crystal, space group, system, functional, remark, result, experiment
LuWO4, I41/a, -, r²SCAN+U, -, mean atomic volume 12.0 A^3/atom, -
Ca2NiSn2, C2/m, "(20-1) face, terminated by Ca over Ca and Sn", r2SCAN meta-GGA, -, surface energy σ 0.59 J/m^2, -
UO3, C2/c, -, r2SCAN meta-GGA, -, mean atomic volume 13.4 A^3/atom, UO3 (Pm-3m): volume 18.06 Å³/atom (diffraction)
InGa2N3, Cmc21, -, r²SCAN + spin-orbit coupling, -, equilibrium electron-hole pair density of the undoped crystal at 900 K 8.1e+15 per cm³, -
K3LaPr2Te6, C2/m, -, r²SCAN+rVV10 shifted to the HSE06 gap, -, refractive index along c* at a wavelength of 589 nm 2.60; refractive index along the b axis at 589 nm 2.91; refractive index along the a axis at 589 nm 2.91, -
Cs4Mg3H10, Cmce, "Fe on Mg's site, site 4a at 0 0 0, in equilibrium with the phases into which the crystal would decompose", r²SCAN with HSE06 band edges, further charges may be stable, "formation energy (charge +1, Fermi level at VBM) -1.70 eV; formation energy (charge 0, Fermi level at VBM) 0.54 eV; formation energy (charge -1, Fermi level at VBM) 4.94 eV", -
Re6Fe6Al3Ga, Fmm2, -, PET-OMat-S (machine-learned potential), -, Hill shear modulus 70.99 GPa; VRH-averaged elastic modulus E 189.6 GPa; frequency of the highest optical mode at Γ in the computed cell 389.1 1/cm; VRH Poisson's ratio 0.335; polycrystalline P-wave velocity 4.816 km/s; v_t (polycrystal) 2.397 km/s, -
Nd2Co2SiC, Immm, -, r2SCAN meta-GGA, -, G-modulus 39.8 GPa; Young's modulus of elasticity 106 GPa; ν 0.34; density ρ 6.97 g/cc; bulk modulus B 104 GPa; elastic anisotropy (universal index) 1.9, -
Y2Rh3IrGa4, P-4m2, -, r2SCAN meta-GGA, -, optical reflectivity R at 450 nm 56 %; optical reflectivity R at 550 nm 53 %; optical reflectivity R at 633 nm 54 %; optical reflectivity R at 650 nm 56 %, -
AgHgF4, I4/mcm, -, r2SCAN meta-GGA, -, net magnetization 0.00 Bohr magnetons per atom, -
Y4GaCSb, Cmcm, -, r2SCAN meta-GGA, -, DOS at E_F 0.12 per eV per atom, -
La8GeSe3S4, R-3m, -, r²SCAN+rVV10, -, G-modulus 42.1 GPa; Young's modulus of elasticity 107 GPa; ν 0.27; density ρ 5.95 g/cc; bulk modulus B 78.0 GPa; elastic anisotropy (universal index) 1.9, -
Eu2HoTaO6, P21/c, -, r2SCAN meta-GGA, -, E_form -3.46 eV atom⁻¹, -
Al2Ga2N3As, P3m1, -, r2SCAN meta-GGA, -, mean atomic volume 13.4 A^3/atom, -
T-YTaO4, I41/a, Cl on O's site, r²SCAN with HSE06 band edges, further charges may be stable, 300 K emission peak width (FWHM) for capture of a VBM hole by the 0 charge state 0.66 eV, -
Sc2HfZrN4, P2/m, -, r2SCAN meta-GGA, -, mean atomic volume 11.6 A^3/atom, -